{"formula": "intermetallic RhNi₇", "sg": "Fm-3m", "xc": "PBEsol+DMFT", "Sommerfeld coefficient [mJ/(mol K²)]": 124.32}
{"formula": "MnCoAs", "sg": "F-43m", "xc": "a learned potential, quasi-harmonic to first order, at constant pressure, without any electrons' part, on a structure that the potential relaxed and DFT didn't", "constant-pressure heat capacity at 300 K from a machine-learning potential [J/(mol K)]": 70.2}
{"formula": "copper beryllium tin sulfide (Cu₂BeSnS₄)", "sg": "I-42m", "xc": "r²SCAN", "heat capacity at 50 K and constant volume [J/(mol K)]": 45.6, "heat capacity at 100 K and constant volume [J/(mol K)]": 95.2, "heat capacity at 200 K and constant volume [J/(mol K)]": 152.0, "heat capacity at 298 K and constant volume [J/(mol K)]": 174.4, "heat capacity at 600 K and constant volume [J/(mol K)]": 192.8, "heat capacity at 1000 K and constant volume [J/(mol K)]": 196.8}
{"formula": "praseodymium iridium boride (PrIr₂B₂)", "sg": "Fddd", "xc": "r²SCAN", "heat capacity at 50 K and constant volume [J/(mol K)]": 30.5, "heat capacity at 100 K and constant volume [J/(mol K)]": 60.5, "heat capacity at 200 K and constant volume [J/(mol K)]": 88.5, "heat capacity at 298 K and constant volume [J/(mol K)]": 103.0, "heat capacity at 600 K and constant volume [J/(mol K)]": 118.0, "heat capacity at 1000 K and constant volume [J/(mol K)]": 122.0}
{"formula": "SnV₄GeN₂", "sg": "P-6m2", "xc": "r²SCAN", "energy above the convex hull [meV/atom]": 105, "energy of cohesion [eV per atom]": 5.17, "total DOS at the Fermi energy [per eV per atom]": 0.66, "bare electronic specific heat coefficient γ [mJ/(mol K²)]": 12.56, "ρ [g/cm^3]": 6.85, "SOC-corrected formation energy [eV per atom]": -0.744}
{"formula": "sodium nickel indium fluoride (Na₂NiInF₇)", "sg": "Pnma", "xc": "r²SCAN+U", "S_vib(50 K) [J/(mol K)]": 22, "S_vib(100 K) [J/(mol K)]": 78, "S_vib(200 K) [J/(mol K)]": 192, "S_vib(298 K) [J/(mol K)]": 282, "S_vib(600 K) [J/(mol K)]": 459, "S_vib(1000 K) [J/(mol K)]": 595}
{"formula": "PdZnSb2", "sg": "P-3m1", "xc": "PBEsol+DMFT", "Sommerfeld coefficient [mJ/(mol K²)]": 3.472}
{"formula": "strontium gadolinium oxide (Sr₂GdO₄)", "sg": "Pbam", "xc": "r²SCAN", "energy above the convex hull [meV/atom]": 80, "energy of cohesion [eV per atom]": 5.68, "total DOS at the Fermi energy [per eV per atom]": 0.31, "bare electronic specific heat coefficient γ [mJ/(mol K²)]": 5.04, "ρ [g/cm^3]": 5.85}
{"formula": "TiAl2", "sg": "Pmmn", "case": "(010) surface, 3.7 Å film", "xc": "PBEsol+DMFT", "Sommerfeld coefficient [mJ/(mol K²)]": 12.570}
{"formula": "intermetallic YNi₄Sn", "sg": "Cmmm", "xc": "PBEsol+DMFT", "Sommerfeld coefficient [mJ/(mol K²)]": 15.588}
{"formula": "nickel chromium titanium sulfide (NiCrTiS₄)", "sg": "Imma", "xc": "r²SCAN", "energy above the convex hull [meV/atom]": 4, "energy of cohesion [eV per atom]": 4.64, "total DOS at the Fermi energy [per eV per atom]": 0.12, "bare electronic specific heat coefficient γ [mJ/(mol K²)]": 1.89, "ρ [g/cm^3]": 3.97}
{"formula": "ErPt3", "sg": "Pm-3m", "xc": "r²SCAN", "remark": "4f levels left out", "energy above the convex hull [meV/atom]": 0.0, "total DOS at the Fermi energy [per eV per atom]": 0.72, "bare electronic specific heat coefficient γ [mJ/(mol K²)]": 6.80, "ρ [g/cm^3]": 18.58, "SOC-corrected formation energy [eV per atom]": -1.117, "measured": "formation enthalpy -374.4 kJ/mol, or -0.9701 eV/atom (powder, direct synthesis calorimetry)"}
{"formula": "intermetallic CaPdGaSn", "sg": "R3m", "xc": "r²SCAN", "energy above the convex hull [meV/atom]": 46, "energy of cohesion [eV per atom]": 3.74, "total DOS at the Fermi energy [per eV per atom]": 0.36, "bare electronic specific heat coefficient γ [mJ/(mol K²)]": 3.40, "ρ [g/cm^3]": 6.10, "SOC-corrected formation energy [eV per atom]": -0.663}
{"formula": "Tb3AlC", "sg": "Pm-3m", "xc": "r²SCAN", "energy above the convex hull [meV/atom]": 0.0, "total DOS at the Fermi energy [per eV per atom]": 0.15, "bare electronic specific heat coefficient γ [mJ/(mol K²)]": 1.75, "ρ [g/cm^3]": 7.26}
{"formula": "MnVCAs", "sg": "P-3m1", "xc": "r²SCAN", "energy above the convex hull [meV/atom]": 192, "energy of cohesion [eV per atom]": 4.93, "total DOS at the Fermi energy [per eV per atom]": 0.35, "bare electronic specific heat coefficient γ [mJ/(mol K²)]": 3.28, "ρ [g/cm^3]": 6.76}
{"formula": "intermetallic CoZnGa", "sg": "Pmmm", "xc": "r²SCAN", "energy above the convex hull [meV/atom]": 0.0, "energy of cohesion [eV per atom]": 3.16, "total DOS at the Fermi energy [per eV per atom]": 0.25, "bare electronic specific heat coefficient γ [mJ/(mol K²)]": 1.80, "ρ [g/cm^3]": 7.31}
{"formula": "lithium ruthenium palladium silicide (LiRuPdSi)", "sg": "F-43m", "xc": "r²SCAN", "energy above the convex hull [meV/atom]": 0.0, "energy of cohesion [eV per atom]": 4.76, "total DOS at the Fermi energy [per eV per atom]": 0.28, "bare electronic specific heat coefficient γ [mJ/(mol K²)]": 2.64, "ρ [g/cm^3]": 8.28}
{"formula": "Zr₄Si₄SeS₃", "sg": "I4mm", "xc": "PET-OMAD-S (machine-learned potential)", "orientation-averaged linear thermal expansion coefficient α_L(300 K) [ppm/°C]": 8.787, "Grüneisen constant γ at 300 K": 1.513, "molar heat capacity at constant pressure and 300 K [J/(mol K)]": 269.5, "298.15 K entropy [J/(mol K)]": 293.4}
{"formula": "layered LiMoO2", "sg": "R-3m", "case": "(10-10) surface, 6.4 Å film", "xc": "PBEsol+DMFT", "Sommerfeld coefficient [mJ/(mol K²)]": 9.380}
{"formula": "melt-quenched amorphous In₀.₄₁Zn₀.₄Hf₀.₁₉O₁.₄", "xc": "r²SCAN+rVV10", "remark": "a learned potential made the glass", "vibrational entropy at 300 K [k_B per atom]": 2.74, "zero-point energy (ZPE) [meV/atom]": 59.9}
{"formula": "ruthenium bismuth selenide (RuBiSe)", "sg": "P2₁/c", "xc": "PET-OMAD-S (machine-learned potential)", "minimum optical phonon frequency ω_min at the Γ point (imaginary modes negative) [1/cm]": 68.90, "orientation-averaged linear thermal expansion coefficient α_L(300 K) [ppm/°C]": 9.191, "Grüneisen constant γ at 300 K": 1.654, "molar heat capacity at constant pressure and 300 K [J/(mol K)]": 71.64, "298.15 K entropy [J/(mol K)]": 101.97}
{"formula": "intermetallic Ba₂Mg₃", "sg": "Fdd2", "xc": "r²SCAN", "energy above the convex hull [meV/atom]": 62, "energy of cohesion [eV per atom]": 1.87, "total DOS at the Fermi energy [per eV per atom]": 0.91, "bare electronic specific heat coefficient γ [mJ/(mol K²)]": 10.75, "ρ [g/cm^3]": 2.92}
{"formula": "CoNiAs", "sg": "P-62m", "xc": "PBEsol+DMFT", "Sommerfeld coefficient [mJ/(mol K²)]": 8.175}
{"formula": "PdPS₄", "sg": "P-1", "xc": "r²SCAN+rVV10", "energy above the convex hull [meV/atom]": 118, "energy of cohesion [eV per atom]": 3.58, "total DOS at the Fermi energy [per eV per atom]": 0.57, "bare electronic specific heat coefficient γ [mJ/(mol K²)]": 8.04, "ρ [g/cm^3]": 3.09}
{"formula": "intermetallic Ba₂Pt₃AuSn₄", "sg": "P-4m2", "xc": "r²SCAN", "energy above the convex hull [meV/atom]": 15, "energy of cohesion [eV per atom]": 4.57, "total DOS at the Fermi energy [per eV per atom]": 0.49, "bare electronic specific heat coefficient γ [mJ/(mol K²)]": 11.5, "ρ [g/cm^3]": 10.3, "SOC-corrected formation energy [eV per atom]": -0.787}
{"formula": "BaMg₂SbBi", "sg": "P3m1", "xc": "GGA-PBEsol", "298.15 K entropy [J/(mol K)]": 205.40}
{"formula": "manganese palladium arsenide (MnPdAs)", "sg": "P-62m", "xc": "r²SCAN", "heat capacity at 50 K and constant volume [J/(mol K)]": 32.1, "heat capacity at 100 K and constant volume [J/(mol K)]": 56.1, "heat capacity at 200 K and constant volume [J/(mol K)]": 69.0, "heat capacity at 298 K and constant volume [J/(mol K)]": 72.0, "heat capacity at 600 K and constant volume [J/(mol K)]": 74.1, "heat capacity at 1000 K and constant volume [J/(mol K)]": 74.7}
{"formula": "BaPdO2", "sg": "Cmcm", "xc": "r²SCAN", "S_vib(50 K) [J/(mol K)]": 12.0, "S_vib(100 K) [J/(mol K)]": 36.0, "S_vib(200 K) [J/(mol K)]": 76.8, "S_vib(298 K) [J/(mol K)]": 108.0, "S_vib(600 K) [J/(mol K)]": 171.2, "S_vib(1000 K) [J/(mol K)]": 220.8}
{"formula": "titanium vanadium silicide (Ti₂VSi₂)", "sg": "P4/mbm", "case": "(100) surface, 9.6-Å-thick slab", "xc": "PBEsol+DMFT", "Sommerfeld coefficient [mJ/(mol K²)]": 22.125}
{"formula": "intermetallic Sr₄AgZn", "sg": "P4/mmm", "xc": "r²SCAN", "energy above the convex hull [meV/atom]": 25, "energy of cohesion [eV per atom]": 2.06, "total DOS at the Fermi energy [per eV per atom]": 0.93, "bare electronic specific heat coefficient γ [mJ/(mol K²)]": 13.14, "ρ [g/cm^3]": 3.85}
{"formula": "CsRbTlBi", "sg": "Imm2", "xc": "r²SCAN+rVV10", "energy above the convex hull [meV/atom]": 12, "energy of cohesion [eV per atom]": 2.04, "total DOS at the Fermi energy [per eV per atom]": 0.14, "bare electronic specific heat coefficient γ [mJ/(mol K²)]": 1.32, "ρ [g/cm^3]": 6.05, "SOC-corrected formation energy [eV per atom]": -0.443}
{"formula": "zirconium titanium oxide (ZrTiO₄)", "sg": "P2/c", "xc": "r²SCAN, harmonic, at constant volume", "lattice specific heat at 298 K in the harmonic approximation (r2SCAN) [J/(mol K)]": 112.8, "measured": "ZrTiO4 (Pbcn): heat capacity 114 J/(mol K) (298 K)"}